The ionization energy is 890 kJ/mol for gold (Au) and 1007 kJ/mol for mercury (Hg).